Computed values

Q: What does DFT-r2SCAN give for V-phase Ni4Nb4Si7?
A: The theoretical band gap is 0.00 eV.

Task: estimate the DFT-HSE06 result for HgAg2I4 (P-42m, #111).
Answer: theoretical band gap 2.03 eV
In experiments on HgAg2I4 (I-4), the band gap is 2.45 eV (nanostructure, diffuse reflectance).